At the r²SCAN level, Al1 B1 Mn1 (C2/m) shows a volume per atom of 10.4 Å³ per atom.

According to r2SCAN+rVV10, P-3m1 HfTe2(0001) on F-43m LiAlSi(110) (remark: this method failed a lab check: work of separation) has an ideal work of separation (W_sep) of 0.35 J/m².

At the r²SCAN level, Cu4Au4Zn (I4/mmm) shows an abs. cross section per particle volume (small sphere in water, 400–700 nm) of 28 μm²/μm³ and an abs. cross section per particle volume (small sphere in water, 700–1350 nm) of 1.3 μm²/μm³.

According to r²SCAN, MoRu6Co (Cmm2) has a ΔH_f of 0.07 eV/atom.

In experiments on unstrained NbIr (P4/mmm), the volume is 15.65 Å³/atom (diffraction). According to GGA-PBEsol, L10 NbIr (+1% [001] uniaxial strain) has a volume per atom of 15.6 Å³ per atom.

According to HSE, a random alloy of GaSb0.756P0.244 (F-43m) has a calculated band gap with SOC of 0.86 eV and a calculated band gap bowing parameter of 1.81 eV.

At the r2SCAN+rVV10 level, As1 Se4 Te1 (C2/m) shows a C46 of 1.6 GPa.

According to r²SCAN, Ge2 Pd2 Th1 (I4/mmm) has an avg. Im ε_inter for λ from 800 to 2500 nm of 20.

According to r²SCAN, Al4 Am3 La1 O12 (C2) has an average QTAIM charge of La of 2.14 e, an average QTAIM charge of Al of 2.60 e, an average QTAIM charge of Am of 2.09 e and an average QTAIM charge of O of -1.56 e.

At the r2SCAN+rVV10 level, the Cu3Sn (001)/SrGeTeO6 (11-20) interface shows a shortest interatomic distance across the interface of 2.04 Å and an interface dipole potential step ΔV of -0.64 eV.

At the r²SCAN level, MoCu5 (Cmmm) shows a volume per atom of 12.3 Å³ per atom.

According to GGA-PBEsol, Bi1 Hf6 In1 (Pm-3) (in the Ti6InBi lattice) has a Poisson's ratio (Hill) of 0.360, a v_L (polycrystal) of 4.487 km/s, a speed of sound (shear waves, polycrystal) of 2.096 km/s and a Θ_D (elastic) of 269.7 K.

At the r2SCAN+rVV10 level, C15H14Cl2CuN6O2 (P-1) shows a nitrogen 2p occupation number per atom of 3.0, a mean energy of the filled nitrogen 2p states measured from the valence band edge of -5.45 eV, a hydrogen 1s occupation number per atom of 0.7, a mean energy of the filled hydrogen 1s states measured from the valence band edge of -5.84 eV, a chlorine 3p occupation number per atom of 5.6 and a mean energy of the filled chlorine 3p states measured from the valence band edge of -1.86 eV.

According to r2SCAN+rVV10, As2Te2S (R-3m) has a ΔH_f of -0.04 eV/atom.

At the r2SCAN+rVV10 level, C11H10BrNO2 (P21) shows an E_hull of 220 meV per atom, an atomization energy per atom of 5.01 eV/atom and a mass density of 1.81 g/cm3.

According to r²SCAN, Ba2Pt4GeAs3 (P-4m2) has a DOS(E_F) of 0.55 per eV per atom.